Calculated properties

Task: estimate the DFT-PBEsol result for BeTe (F-43m).
Answer: density 5.134 g/cm³, mean distance to the nearest neighbour 2.430 Å, lattice constant a 5.612 Å and mean distance from the Be site to its 4 nearest neighbours 2.430 Å
In experiments on it, the density is 5.1 g/cm³ (zincblende) and a = 5.61 Å (sphalerite).

Task: estimate the PET-OMat-S (machine-learned potential) result for Hf$_2$TiCN$_2$ (P$\bar{3}$m1) (remark: without LO-TO splitting).
Answer: top optical phonon 619 cm-1

Task: estimate the DFT-HSE06 result for Tl2PrAg3Te4 (Pnma) (remark: 4f levels left out).
Answer: calculated least direct gap 1.46 eV

Q: What does DFT-PBEsol give for CuAu-ordered GaAlN$_2$ (P$\bar{4}$m2)?
A: The volume is 10.9 Å³/atom.

Task: estimate the DFT-r2SCAN result for Hf$_3$Ni$_3$Sb$_2$As$_2$ (I2$_1$3).
Answer: density 10.69 g/cm³ and cohesive energy 5.09 eV/atom

Q: What does PET-OMAD-S (machine-learned potential) give for marcasite iron disulfide (Pnnm)?
A: The shear modulus (Hill average) is 126.5 GPa, the Young's modulus (Hill average) is 301.6 GPa, the Poisson's ratio (Hill average) is 0.192, the longitudinal speed of sound in a polycrystal is 8.060 km/s, the transverse speed of sound in a polycrystal is 4.977 km/s and the elastic Debye temperature is 695.1 K.
As measured, FeS2 (Pa-3) has a shear modulus of 125.7 GPa (295 K, Voigt-Reuss-Hill average of measured elastic constants). As measured, FeS2 (pyrite, Pa-3) has a Young's modulus of 299.9 GPa, a Poisson's ratio of 0.15, a longitudinal speed of sound of 8.1 km/s (isotropic polycrystalline average), a transverse speed of sound of 5.18 km/s (isotropic polycrystalline average) and a Debye temperature of 645 K (calorimetric).

Q: What does DFT-r2SCAN give for orthorhombic perovskite calcium titanate?
A: The highest vibration at Γ, without the longitudinal shift is 813 cm⁻¹, the strongest Raman line between 120 and 400 cm⁻¹ is 253 cm⁻¹, the scattering efficiency of the strongest Raman line between 120 and 400 cm⁻¹ is 88.9 10⁻⁹ per cm and steradian, the scattering efficiency of all the Raman lines between 120 and 400 cm⁻¹, longitudinal ones aside is 291.0 10⁻⁹ per cm and steradian and the share of the strongest Raman line between 120 and 400 cm⁻¹ in the spectrum's area is 17 %.

Task: estimate the DFT-r2SCAN result for Ba5Ca2Th2O11 (I4/mmm).
Answer: volume 18.2 Å³/atom